crystal; symmetry; system; experiment; method; remark; result
TaLaBa2O6; R-3, no. 148; -; -; HSE06; -; "lattice constant a 6.137 Å; lattice constant c 14.79 Å; density 7.132 g/cm³; mean distance to the nearest neighbour 2.179 Å"
Cd2UO5; C2/c, no. 15; -; -; r²SCAN; -; "lattice constant a 11.64 Å; lattice constant c 8.044 Å; density 7.696 g/cm³; mean distance to the nearest neighbour 2.079 Å; β of the conventional cell 111.3 °; shortest distance from Cd to its first shell of neighbours 2.163 Å"
La2Ag3InAl4; P-4m2; -; -; r²SCAN; -; "lattice constant a 4.453 Å; lattice constant c 11.02 Å"
Sn2ZnK2Se6; P4/ncc, no. 130; -; a = 8.151, c = 19.57 Å (293 K, diffraction); LAK; -; "lattice constant a 8.332 Å; lattice constant c 19.944 Å"
In2Ge2O7; C2/m, no. 12; at 9 GPa; In2Ge2O7 (C2/m): a = 6.647, b = 8.773, c = 4.918 Å (300 K, X-ray diffraction, on the paper's own axes); r²SCAN; -; "lattice constant a 6.625 Å; lattice constant b 8.545 Å; lattice constant c 4.871 Å; density 5.977 g/cm³; mean distance to the nearest neighbour 1.797 Å; mean distance from the In site to its 6 nearest neighbours 2.142 Å"
Ni3PdPt2; P3m1, no. 156; -; -; PBEsol; -; "lattice constant a 2.665 Å; lattice constant c 12.63 Å; density 14.38 g/cm³; mean distance to the nearest neighbour 2.532 Å; shortest distance between two atoms 2.412 Å"
Rb2TlI3; Immm; +0.75% biaxial strain in the (001) plane; -; HSE06; -; "lattice constant a 5.224 Å; lattice constant b 7.382 Å; lattice constant c 15.47 Å; density 4.210 g/cm³; mean distance to the nearest neighbour 3.637 Å; shortest distance from Tl to its first shell of neighbours 3.598 Å"
MgZnSi2O6; C2/c; In substituting for Zn, 1 in 4; -; r²SCAN; -; "lattice constant a 9.721 Å; lattice constant b 9.104 Å; lattice constant c 5.297 Å; mean distance from the doped site to its 4 nearest neighbours 2.228 Å; change in volume per atom 1.419 %"
Co3S4; Fd-3m; -; a = 9.42 Å (H1_1 (spinel type), diffraction); vdW-DF3-opt2; -; lattice constant a 9.241 Å
zinc-blende GaSb; F-43m; -; a = 6.09 Å (single crystal, 300 K); LDA; -; lattice constant a 6.049 Å
RhNiCu3Al5; P4mm; -; -; r²SCAN; -; "lattice constant a 2.972 Å; lattice constant c 14.44 Å; density 6.345 g/cm³; mean distance to the nearest neighbour 2.538 Å; shortest distance from Al to its first shell of neighbours 2.480 Å; longest distance from Al to its first shell of neighbours 2.972 Å"
PbRhIrSc3; I4/mmm, no. 139; I4/mmm order with 100% unlike pairs; -; r²SCAN; -; "lattice constant a 4.509 Å; lattice constant c 22.94 Å; density 9.076 g/cm³; mean distance to the nearest neighbour 2.839 Å"
SnGe3S2Te2; Pm, no. 6; -; -; PBEsol; -; "lattice constant a 6.062 Å; lattice constant b 4.036 Å; lattice constant c 8.193 Å"
Sn2Ag3Au7; P2/m, no. 10; bismuth dopant on a tin site, 1 in 4; -; r²SCAN; -; "lattice constant a 3.985 Å; lattice constant b 4.105 Å; lattice constant c 14.90 Å; mean distance from the doped site to its 8 nearest neighbours 2.963 Å; change in volume per atom 1.437 %"
B19 PtV; -; -; a = 4.42 Å (on the paper's own axes); r²SCAN; -; "lattice constant a 4.382 Å; lattice constant b 2.683 Å; lattice constant c 4.781 Å; density 14.54 g/cm³; mean distance to the nearest neighbour 2.666 Å"
F; R-3m, no. 166; -; -; HSE06+D3; doubtful: two programs disagree under rVV10; "lattice constant a 3.194 Å; lattice constant c 10.97 Å; mean distance to the nearest neighbour 1.389 Å; shortest distance from F to its first shell of neighbours 1.389 Å; longest distance from F to its first shell of neighbours 1.389 Å"